DFT results

tetragonal FeHf<sub>7</sub>Zr<sub>8</sub>O<sub>32</sub> (space group I-42m) was studied in r2SCAN meta-GGA, where its V/N equals 11.2 Å3/atom.

tetragonal Hf<sub>2</sub>RuRh (space group P4/mmm) (periodic 1/1 multilayer) was studied in r2SCAN meta-GGA, where its V/N equals 16.9 Å3/atom.

A random substitutional alloy of VCrWO<sub>6</sub> (space group P4<sub>2</sub>/mnm) was studied in r2SCAN+U, where its V/N equals 10.5 Å3/atom.

Within r2SCAN meta-GGA, cubic YScRu<sub>2</sub> (space group Fm-3m) is found to have a V/N of 17.8 Å3/atom.

orthorhombic Zr<sub>6</sub>SiSb<sub>2</sub> (space group Immm) was studied in r2SCAN meta-GGA, where its V/N equals 21.6 Å3/atom.

Within r2SCAN+D3(BJ), ZrOHI (space group R-3m) (at 8 GPa) is found to have a V/N of 14.3 Å3/atom.

PbSnO3 (space group I4/mcm) (+1.5% biaxial strain in the (001) plane) was studied in DFT (PBEsol), where its V/N equals 13.7 Å3/atom. Measurements on unstrained PbSnO3 (Fd-3m) find a volume of 15.39 Å³/atom (diffraction).

Within r2SCAN meta-GGA, tetragonal LaAu<sub>2</sub>Al<sub>2</sub> (space group I4/mmm) is found to have a V/N of 21.0 Å3/atom.

Within r2SCAN meta-GGA, tetragonal SrIr<sub>4</sub>In<sub>8</sub> (space group I4/mmm) is found to have a V/N of 20.1 Å3/atom.

Within HSE06 hybrid DFT, W4MoN5 (space group P-6m2) is found to have a V/N of 10.0 Å3/atom.

Within r2SCAN+rVV10, monoclinic RbC<sub>4</sub>O<sub>3</sub>SF<sub>9</sub> (space group P2<sub>1</sub>/c) is found to have a V/N of 12.9 Å3/atom. Experimentally, it has a volume of 13.57 Å³/atom (173 K, diffraction).

triclinic K<sub>3</sub>Sr<sub>2</sub>WO<sub>6</sub> (space group P-1) was studied in r2SCAN+U, where its V/N equals 16.3 Å3/atom.